vdW-DF-cx predicts that Si5Sn (#155) has a formation energy of 0.40 eV/atom.
r2SCAN gives beta-Ag2HgI4 a formation energy of -0.34 eV/atom.
r2SCAN+rVV10 predicts that Rb2MgTiO4 (#9) has a formation energy of -2.72 eV/atom.
LAK gives In4PAs3 (#8) a formation energy of -0.45 eV/atom.
r2SCAN+rVV10 gives Ba2CdB6O12 (#148) a formation energy of -2.74 eV/atom.
r2SCAN predicts that B2 ZrRu has a formation energy of -0.73 eV/atom. As measured, it has a formation enthalpy of -137 kJ/mol (calorimetry).
r2SCAN gives KFeOSe (Ima2) a formation energy of -1.37 eV/atom.
r2SCAN predicts that Na3IrF6 (#14) has a formation energy of -2.47 eV/atom.
r2SCAN gives DyRh3IrPb (#160) a formation energy of -0.40 eV/atom.
PBE gives TaIrCo2 (#123) a formation energy of -0.39 eV/atom.
r2SCAN predicts that Cs2CaFe(CN)6 (Fm-3m) has a formation energy of -0.46 eV/atom.
r2SCAN predicts that HoPd2Pb (#194) has a formation energy of -0.74 eV/atom.
r2SCAN+rVV10 predicts that Rb2PdH3 (#71) has a formation energy of -0.27 eV/atom.
r2SCAN+D4 predicts that I (#139) (spin-paired calculation) has a formation energy of 0.13 eV/atom.
r2SCAN gives LiMn7IrGe3 (#44) a formation energy of -0.21 eV/atom.
r2SCAN+rVV10 predicts that Si16Sb2As36Te9 (P-3) (no spin) has a formation energy of -0.03 eV/atom.